Within r2SCAN meta-GGA, orthorhombic osmium silicide (Os₂Si) (Cmcm, #63) is found to have a formation energy of -0.12 eV/atom. As measured, LiCoO2 (R-3m) has a formation enthalpy of -679.6 kJ/mol (powder, 300 K). layered LCO was studied in vdW-DF-cx, where its formation energy equals -1.60 eV/atom. hexagonal Ti₂PtSe₂Te₄ (P6̄m2, #187) was studied in mBEEF (remark: doubtful: it includes the strain energy of another functional's geometry), where its formation energy equals -0.41 eV/atom. Within DFT (PBEsol), orthorhombic lithium beryllium sulfide (Li₂BeS₂) (Ibam, #72) is found to have a formation energy of -1.21 eV/atom. monoclinic CoLa₂GeO₆ (P2₁/c, #14) was studied in r²SCAN+U, where its formation energy equals -2.83 eV/atom. Within r2SCAN meta-GGA, monoclinic SrPoO₃ (P2₁/c, #14) is found to have a formation energy of -1.96 eV/atom. triclinic C₁₄H₁₄Mn₂NO₈P (P1̄, #2) was studied in r²SCAN+rVV10, where its formation energy equals -0.43 eV/atom. rhombohedral rubidium magnesium manganese chloride (Rb₂MgMnCl₆) (R3̄m, #166) was studied in r²SCAN+U+rVV10, where its formation energy equals -2.08 eV/atom. Within r²SCAN+rVV10, orthorhombic cesium cadmium tin telluride (Cs₂CdSnTe₄) (Fddd, #70) is found to have a formation energy of -0.81 eV/atom. Within r²SCAN+U, triclinic BiMnO₅P (P1̄, #2) is found to have a formation energy of -2.18 eV/atom. tetragonal Ti₂TaZn intermetallic (P4/mmm, #123) was studied in r2SCAN meta-GGA, where its formation energy equals -0.08 eV/atom. Within r2SCAN meta-GGA, rhombohedral lithium zinc indium oxide (LiZn₂InO₄) (R3̄m, #166) is found to have a formation energy of -1.76 eV/atom. Within r²SCAN+D3(BJ), orthorhombic Pt₄Se₃SO₁₆ (Imm2, #44) is found to have a formation energy of -0.61 eV/atom. Within HSE06+D3, Ag2InGaSe4 (I-4) is found to have a formation energy of -0.51 eV/atom. Within r²SCAN+rVV10, triclinic C₁₆H₈F₄I₂N₄ (P1̄, #2) is found to have a formation energy of -0.11 eV/atom. Within r²SCAN+rVV10, Lu3Pd2Ga9 (Immm) is found to have a formation energy of -0.66 eV/atom. orthorhombic C₃H₁₀Cd₂N₂Se₂ (Cmc2₁, #36) was studied in r²SCAN+rVV10, where its formation energy equals -0.32 eV/atom. Within r2SCAN meta-GGA, rhombohedral SiGe₃ (R3m, #160) is found to have a formation energy of 0.01 eV/atom. Within DFT (PBEsol), monoclinic Cd₃Mg₃SSe₅ (Cm, #8) is found to have a formation energy of -0.90 eV/atom. Within r²SCAN+rVV10, rhombohedral lead lanthanum hafnium oxide (PbLa₆HfO₁₂) (R3̄, #148) is found to have a formation energy of -3.47 eV/atom. Within MACE-MPA-0 (machine-learned potential), trigonal Hg₃Mn₃S₄Te₂ (P3m1, #156) is found to have a formation energy of -0.27 eV/atom. Within r2SCAN meta-GGA, tetragonal YSc₁₂Al₃ intermetallic (P4/mmm, #123) is found to have a formation energy of -0.15 eV/atom. In experiments on LiTl (β-brass type, Pm-3m), the formation enthalpy is -53.6 kJ/mol (298 K). Within r2SCAN meta-GGA, orthorhombic LiTl intermetallic (Cmcm, #63) (no spin) is found to have a formation energy of -0.19 eV/atom. BaHg2(AsO4)2 (C2/m) was studied in r2SCAN meta-GGA, where its formation energy equals -1.45 eV/atom.